Calculations on Cr1 Sb5 Ti10 in I422, No. 97 with r²SCAN yield a magnetic moment per atom of 0.00 μB per atom. With GW (G0W0@r2SCAN), we obtain for Mg1 O6 Pd3 in Cmmm, No. 65 a calculated direct band gap of 1.07 eV, a renormalisation factor Z at the valence-band maximum of 0.69, a quasiparticle renormalization factor Z at the CBM of 0.72, a calculated band gap in the presence of spin-orbit coupling of 1.06 eV and a calculated lowest direct bandgap including spin-orbit interaction of 1.06 eV. Calculations on MgScAlO4 in Imma with r²SCAN yield a G of 107 GPa, a Young's modulus (Y) of 270 GPa, a Poisson's ratio (μ) of 0.26, a density of 3.62 g/cm3, an inverse volume compressibility of 187 GPa and a universal anisotropy factor A_U of 0.13. Experiment gives MgScAlO4 (rhombohedral YbFe2O4-type layered, R-3m) a bulk modulus of 143 GPa (300 K, high-pressure synchrotron powder XRD). Calculations on Cl6 Cs2 Pb1 in Fm-3m, No. 225 (at 300 K) with r2SCAN+rVV10 yield a κ_ph of 0.55 W/(m K), a lattice thermal conductivity κ_l in the absence of isotopic disorder of 0.56 W/(m K), a phonon thermal conductivity for a grain size of 100 nm of 0.48 W/(m K), a lattice contribution to the thermal diffusivity of 0.43 mm²/s, a constant-volume heat capacity of 1.29 MJ/(m³ K) and a heat-capacity-weighted anharmonic linewidth-to-frequency ratio in percent of 5.7. With r²SCAN, we obtain for Ca1 O6 Sc2 Ti1 in R-3, No. 148 a static dielectric constant ε_0 of 20.6. Calculations on SrCaNBr in R3m with r²SCAN yield a distance to the convex hull of 16 meV/atom, a cohesive energy of the solid of 4.06 eV atom⁻¹ and a density of 4.11 g/cm3. Calculations on the (101) surface of FeTaTe3 in P21/m (ending in Te over Te and Ta) with r2SCAN+rVV10 yield a specific surface energy of 0.41 J/m2. With r2SCAN+rVV10 with HSE06 band edges, we obtain for the hexagonal beryllium oxide (10-10)/rhombohedral KErS2(10-14) heterointerface (remark: 4f levels left out) a hole barrier from BeO into KErS2 of -2.32 eV and an electron barrier from KErS2 into BeO of 4.07 eV.